Calculated properties

WC predicts that BaTiF6 (R-3m) has a mean atomic volume of 14.1 Å^3/atom.
DFT (r2SCAN) predicts that V₃B₂ (P4/mbm) has a mean atomic volume of 9.8 Å^3/atom. As measured, V3B2 (P4/mbm) has a volume of 10.02 Å³/atom (diffraction).